{"formula": "Ca5FeSi6O18", "sg": "P-1", "xc": "r2SCAN+U", "electron mass (at 9° from the normal to the ab plane) [m_e]": 1.5, "electron mass (at 3° from a) [m_e]": 1.6, "electron mass (at 4° from the normal to the ac plane) [m_e]": 2.2}
{"formula": "Ga₅IrSc", "sg": "P4/mmm", "xc": "DFT-r2SCAN", "absorption of a small sphere in water (400 to 700 nm) [μm²/μm³]": 15, "absorption of a small sphere in water (700 to 1350 nm) [μm²/μm³]": 5.4}
{"formula": "Ni₃Ta₂S₈", "sg": "Pbam", "case": "sulfur vacancy (VS), Wyckoff position 4h (0.08, 0.36, 0.5)", "xc": "r2SCAN with HSE06 band edges", "remark": "further charges may be stable", "emission width at 300 K (hole capture at charge 0) [eV]": 0.19}
{"formula": "CuBiS₂", "sg": "R-3m", "xc": "r2SCAN+rVV10", "electron density of states mass [m_e]": 0.43, "effective density of conduction states at 300 K [per cm³]": 7e+18, "distance to the next conduction band [eV]": 1.21, "hole mass [m_e]": 0.90, "hole density of states mass [m_e]": 5.9, "effective density of valence states at 300 K [per cm³]": 3.6e+20}
{"formula": "Y3RhPt2ZnIn2", "sg": "Amm2", "xc": "DFT-r2SCAN", "interband ε2 (3 eV)": 12, "interband ε2 (5 eV)": 7.9}
{"formula": "trigonal indium(III) sulfide", "sg": "P-3m1", "xc": "HSE06+D3", "magnetic moment [μB per atom]": 0.00}
{"formula": "ZrSc₂YSb₂", "sg": "I4mm", "xc": "DFT-r2SCAN", "reflectance (450 nm) [%]": 40, "reflectance (550 nm) [%]": 39, "reflectance (633 nm) [%]": 41, "reflectance (650 nm) [%]": 42}
{"formula": "Au₂NdGe₂", "sg": "I4/mmm", "xc": "DFT-r2SCAN", "bulk modulus [GPa]": 104}
{"formula": "zirconium dioxide (ZrO₂)", "sg": "P4₂/nmc", "case": "arsenic atom occupying an oxygen lattice site (AsO), at the chemical potential limit most favorable to the defect", "xc": "r2SCAN with HSE06 band edges", "remark": "further charges may be stable", "formation energy with Fermi level at valence band top (charge 0) [eV]": 5.97, "formation energy with Fermi level at valence band top (charge -1) [eV]": 9.14}
{"formula": "copper antimony ditelluride (CuSbTe₂)", "sg": "Pnma", "xc": "r2SCAN+rVV10", "elastic constant (C11) [GPa]": 77.1, "elastic constant (C12) [GPa]": 19.4, "elastic constant (C13) [GPa]": 22.8, "elastic constant (C22) [GPa]": 81.0, "elastic constant (C23) [GPa]": 34.0, "elastic constant (C33) [GPa]": 62.6}
{"formula": "α-quartz SiO2", "sg": "P3221", "case": "Ga on Si's site next to Hf on Si's site", "xc": "PBE0", "remark": "Ga_Si–Hf_Si(-1) is lower with its parts further apart", "binding energy (positive if they attract) (Ga_Si(-1) + Hf_Si(0) → Ga_Si–Hf_Si(-1)) [eV]": -0.16}
{"formula": "InLiNa₂Br₂Cl₄", "sg": "P1", "xc": "DFT-r2SCAN", "mean distance from Cl to its 4 nearest neighbours [Å]": 2.679}
{"formula": "SnIrCa", "sg": "P4/nmm", "case": "under 4.5 GPa", "xc": "DFT-r2SCAN", "density of states within about 0.2 eV of the Fermi level [states/eV per atom]": 0.437}
{"formula": "Mg2HgBN3", "sg": "P63/mmc", "xc": "DFT (LDA)", "formation energy [eV per atom]": -0.80}
{"formula": "Hf3MoN3", "sg": "R3m", "xc": "PBEsol+DMFT", "largest lasting moment of a d shell in the paramagnet [μB]": 0.271, "largest instantaneous moment of a d shell [μB]": 1.747, "mass enhancement of the quasiparticles": 1.115}
{"formula": "CdMgTe₂", "sg": "Cm", "case": "nitrogen atom occupying a tellurium lattice site (NTe), on the 2a site, fractional coordinates 0.81, 0, 0.93", "xc": "r2SCAN+rVV10 with HSE06 band edges", "remark": "further charges may be stable", "transition level above valence band (0/-1) [eV]": 0.19, "transition level below conduction band (0/-1) [eV]": 2.19}
{"formula": "CuAgF₆", "sg": "P312", "xc": "r2SCAN and HSE06", "remark": "signs depend on the cell's orientation", "piezoelectric strain coefficient (d14) [pC/N]": 0.3, "piezoelectric strain coefficient (d22) [pC/N]": -0.9}
{"formula": "Co₃Fe₂", "sg": "I4/mmm", "xc": "DFT-r2SCAN", "remark": "without LO-TO splitting", "highest zone-center phonon [cm⁻¹]": 306}
{"formula": "TaZr₃C₄", "sg": "Cmmm", "case": "(010) face", "xc": "DFT-r2SCAN", "surface energy [J/m²]": 1.68}
{"formula": "TlNaO₂", "sg": "I4₁/amd", "xc": "MACE-MPA-0 (machine-learned potential)", "volume [Å³ per atom]": 14.0}
{"formula": "In₂Ba₃P₄", "sg": "C2/c", "xc": "r2SCAN+rVV10", "elastic constant (C44) [GPa]": 20.5, "elastic constant (C55) [GPa]": 22.6, "elastic constant (C66) [GPa]": 25.1, "elastic constant (C15) [GPa]": -4.2, "elastic constant (C25) [GPa]": 2.1, "elastic constant (C35) [GPa]": 9.1}
{"formula": "SnSeS", "sg": "P6₃mc", "lab value": "SnSeS (alloy, P-3m1): band gap 1.59 eV (nanostructure, diffuse reflectance)", "xc": "DFT-HSE06", "calculated band gap [eV]": 1.45}
{"formula": "GaNiAg₂F₇ weberite", "xc": "r2SCAN+U shifted to the HSE06 gap", "onset of direct absorption at 1 per μm [eV]": 4.72, "calculated onset above band gap [eV]": 1.07, "onset of direct absorption at 10 per μm [eV]": 6.95, "direct absorption at 589 nm [per μm]": 0.00, "efficiency of an ideal solar cell 0.5 μm thick by direct absorption [%]": 0.0}
{"formula": "ScSBr", "sg": "C2/m", "xc": "MACE-MPA-0+D3(BJ) (machine-learned potential)", "lowest optical phonon at the zone centre (negative if imaginary) [cm⁻¹]": 44.84}